Calculated properties

formula, space group, case, experiment, theory, result
tetragonal Cu2Ir5SiB2, "P4/mbm, no. 127", -, -, "a learned potential, quasi-harmonic to first order, on a structure that the potential relaxed and DFT didn't", average linear thermal expansion coefficient at 300 K (machine-learning potential) 8.2 10⁻⁶/K; linear thermal expansivity α averaged over 300–1000 K with a machine-learned force field 8.9 10⁻⁶/K; average Grüneisen parameter at 300 K from a machine-learning potential 2.27; thermal pressure coefficient at 300 K from a machine-learning potential 6.81 MPa/K; lattice thermal expansion coefficient (1/a)(da/dT) at 300 K with an ML potential 8.6 10⁻⁶/K; linear thermal expansivity parallel to b at T = 300 K (machine-learned force field) 8.6 10⁻⁶/K
monoclinic SrP2N4, "C2, no. 5", -, -, DFT-r2SCAN, theoretical density 3.96 g cm⁻³; energy above the lowest-energy combination of other phases 41 meV/atom; E_coh per atom 4.98 eV atom⁻¹
Ga5BP6, Cm, -, -, DFT-PBE, direction-averaged hole mass m_h (harmonic mean) 0.254 m_0
tetragonal Be2Rh2La, "I4/mmm, no. 139", -, -, DFT-PBE, magnetization M 0.00 μ_B/atom
BrCl, Cmcm, -, -, HSEsol, V/N 31.6 Å^3/atom
triclinic CoCuCs3O5, "P-1, no. 2", -, -, DFT-r2SCAN, ΔH_f -1.28 eV atom⁻¹
rhombohedral Ge2Si7Cl, "R-3m, no. 166", -, -, DFT-HSE06, theoretical E_g 1.15 eV
triclinic HgSrAs2O7, "P-1, no. 2", -, -, "r2SCAN, of the electrons alone, at long wavelengths", optical refractive index 1.879; birefringence 0.083
rhombohedral Ni12YSi6, "R-3m, no. 166", -, -, DFT-PBE, theoretical density 6.60 g cm⁻³; energy above the lowest-energy combination of other phases 114 meV/atom; E_coh per atom 5.16 eV atom⁻¹; density of states at the Fermi energy 0.59 per eV per atom
B1 CaTe, -, -3% biaxial strain in the (111) plane, unstrained CaTe (Fm-3m): optical gap 4.1 eV, GW (G0W0@PBE), theoretical E_g 2.44 eV
zinc-blende TaN, -, -, "TaN (ε, hexagonal B35): band gap 0 eV (a metal, no gap)", DFT-PBE, theoretical E_g 0.00 eV
Ti2CGe MAX phase, "P6_3/mmc, no. 194", +1% biaxial strain in the (0001) plane, -, DFT-r2SCAN, density of states N(E) averaged over approximately E_F ± 0.2 eV 0.397 states/eV per atom; E_strained − E_unstrained 2.731 meV/atom; average in-plane stress (tensile positive) 3.224 GPa
black As, -, "sheet, 5 layers", "bulk As (black arsenic, Cmce): band gap 0.3 eV (direct, bulk)", r2SCAN+rVV10, theoretical E_g 0.21 eV
monoclinic NbOCl3·H2O, "P2_1/m, no. 11", -, -, DFT-r2SCAN, ΔH_f -1.62 eV atom⁻¹
rhombohedral Fe4MnTiSi2, "R-3m, no. 166", -, -, DFT-PBE, largest local moment 2.51 μ_B; net magnetization 0.39 T; absolute spin polarisation at the Fermi level 100 %; energy change from FM to the most stable non-FM ordering 2 meV per magnetic atom
cubic AgTlSe, "F-43m, no. 216", -, "AgTlSe (TiNiSi type, Pnma): density 8.93 g/cm³ (X-ray diffraction)", r2SCAN+rVV10, theoretical density 8.55 g cm⁻³; energy above the lowest-energy combination of other phases 145 meV/atom; E_coh per atom 2.90 eV atom⁻¹
cubic Mn3Sb, "Pm-3m, no. 221", -, -, DFT-PBEsol, Hill-averaged shear modulus G_H 105.2 GPa; aggregate Young's modulus Y (VRH) 267.9 GPa; second-order elastic constant C11 291.4 GPa; second-order elastic constant C12 149.3 GPa; second-order elastic constant C44 136.9 GPa; largest on-site spin moment 1.976 μ_B
NbTaN2, P-3m1, -, -, DFT-PBEsol, lowest zone-center optical phonon frequency (negative if imaginary) 180.0 cm⁻¹; basal-plane ρ_e-ph at 300 K 15.69 uOhm cm; c-axis resistivity due to electron-phonon scattering at 300 K 20.12 uOhm cm; dimensionless electron–phonon coupling λ_el-ph 0.315; 300 K electron mean free path 10.80 nm
KAuTe, Pmma, "temperature: 600, doping: 20", -, a constant relaxation time in r2SCAN with spin-orbit coupling, "CRTA Seebeck coefficient α at an n-type carrier density of 10²⁰ cm⁻³ and 600 K -142 uV/K; S (p-type, 10²⁰ cm⁻³, 600 K, constant τ) 227 uV/K"
InP, -, -, band gap 1.35 eV (cubic (-43m)), DFT-HSE06, "theoretical direct gap E_g,dir 1.304 eV"
Cu2MgSnS4, I-42m, -, -, "strained cells' levels (r2SCAN, without spin-orbit coupling)", deformation potential E_def of the valence band 0.8 eV
tetragonal GaYN2, "P-4m2, no. 115", -, -, PBE0@PBE, theoretical E_g 2.24 eV
cubic Laves phase Rh2La, -, -, -, DFT-PBEsol, "Hill-averaged shear modulus G_H 51.03 GPa; aggregate Young's modulus Y (VRH) 137.9 GPa; second-order elastic constant C11 198.4 GPa; second-order elastic constant C12 132.3 GPa; second-order elastic constant C44 68.30 GPa; Drude ħω_p (rms average over x, y and z) 3.612 eV"
monoclinic Mn4AsBr5, "C2/m, no. 12", -, -, r2SCAN+U+rVV10, largest local moment 4.48 μ_B; net magnetization 0.00 T; energy change from FM to the most stable non-FM ordering -46 meV per magnetic atom